[DFT-r2SCAN] Ca1 Ge1 O5 Zr1 (100) (space group P-1, triclinic), Ca-terminated, with O beneath, from the bulk band edges: surface electron affinity = 0.15 eV
[DFT-HSE06] α-NiMoO4 (space group C2/m), (110) surface, ending in half a plane of O over Mo, from the bulk band edges: surface electron affinity = 4.58 eV
[DFT-r2SCAN] CaTlSbCl6 (space group P312), (11-20) surface, 10.5 Å film: surface electron affinity = 3.60 eV
[DFT-PBEsol] Mg1 Pb1 Se3 Sn1 (11-20) (space group P3m1, trigonal), 4.1 Å thick: surface electron affinity = 3.25 eV
[DFT-HSE06] orthorhombic BaSi2 (space group Pnma), (001) surface, ending in Ba over 2 Si, from the bulk band edges: surface electron affinity = 1.94 eV [expt.: BaSi2 (Pnma): surface electron affinity = 3.2 eV (film)]
[DFT-HSE06] Ba3InSe4Cl (space group I4/mcm), (112) surface, ending in half a plane of In2Cl2 over Se, from the bulk band edges: surface electron affinity = 2.69 eV
[DFT-HSE06] In2(CN2)3 (space group R-3c), (11-20) surface, ending in CN4 over 2 C, from the bulk band edges: surface electron affinity = 4.40 eV
[DFT (LDA)] B2 N1 Sb1, two-dimensional crystal, +0.75% in-plane biaxial strain: electron affinity = 4.64 eV
[DFT-HSE06] beta-Ge3N4 (10-10) (space group P63/m, hexagonal), Ge-terminated, with N beneath, from the bulk band edges: surface electron affinity = 2.83 eV
[DFT-HSE06] CaSiP2 (space group P41212), (102) surface, ending in P over 3 Ca (out of Ca3Si), CaSi (out of Ca3Si) and P, from the bulk band edges: surface electron affinity = 3.27 eV
[DFT-PBEsol] Na2PdCl6 (space group R-3), sheet, 3 layers: surface electron affinity = 5.96 eV
[DFT-HSE06] Tutton salt Tl2Zn(SO4)2·6H2O (001), terminated by H (out of OH2), with half a layer of H, OH (out of OH2), 2 O, H, Tl, O, SH, O, O, H, ZnO2, H, O, O, SH, O, Tl, H, 2 O, OH2, 2 H, OH2 and 2 O beneath, from the bulk band edges: surface electron affinity = 1.31 eV
[r2SCAN+U+rVV10] C4H12N2O10P2V2 (space group P21/c), (011) surface, ending in O over H, from the bulk band edges: surface electron affinity = 3.52 eV
[DFT-r2SCAN] ZnHfN2 (space group P3m1), (11-20) surface, ending in ZnHfN2 over ZnHfN2, from the bulk band edges: surface electron affinity = 1.67 eV
[r2SCAN+rVV10] Al1 Ga3 N6 Sc2 (010) (space group Cmmm, orthorhombic), 12.8 Å thick: surface electron affinity = 3.13 eV
[DFT-HSE06] In1 O6 Sr2 Ta1 (11-1) (space group C2/m, monoclinic), terminated by Sr1.5O1.5 (out of Sr2O2), with O beneath, from the bulk band edges: surface electron affinity = -0.40 eV
[DFT-HSE06] Ag2 Nb4 O11 (01-12) (space group R-3c, rhombohedral), terminated by 0.5 O (out of AgO), with half a layer of NbO, AgO0.5 (out of AgO) and O beneath, from the bulk band edges: surface electron affinity = 5.16 eV
[DFT-HSE06] ordered W0.5Mo0.5O3, two-dimensional crystal, +1.6% in-plane biaxial strain (remark: doubtful): electron affinity = 6.34 eV
[DFT-r2SCAN] Ba3 Lu2 O6 (101) (space group I4/mmm, tetragonal), LuO-terminated, with O beneath, from the bulk band edges: surface electron affinity = 1.33 eV
[DFT-HSE06] Tutton's salt K2Fe(SO4)2·6H2O (10-2), terminated by half a layer of H, with half a layer of H and H beneath, from the bulk band edges: surface electron affinity = 0.55 eV
[DFT-r2SCAN] H2 O5 Sr3 V2 (103) (space group Immm, orthorhombic), H-terminated, with O, Sr and VO beneath, from the bulk band edges: surface electron affinity = 2.46 eV
[DFT-r2SCAN] Al1 Ga1 Se6 Zn3 (11-20) (space group R3, rhombohedral), terminated by Se (out of Zn2Se3), with Zn beneath, from the bulk band edges: surface electron affinity = 3.93 eV
[DFT-HSE06] Ba7 F8 In2 Se6 (100) (space group C2/m, monoclinic), Se-terminated, with Se, BaIn, Ba, F, F and Se beneath, from the bulk band edges: surface electron affinity = 4.33 eV
[DFT-HSE06] As1 Ca1 Sb1 Sr1 Zn1 (010) (space group Cmc21, orthorhombic), Sr-terminated, with As beneath, from the bulk band edges: surface electron affinity = 0.97 eV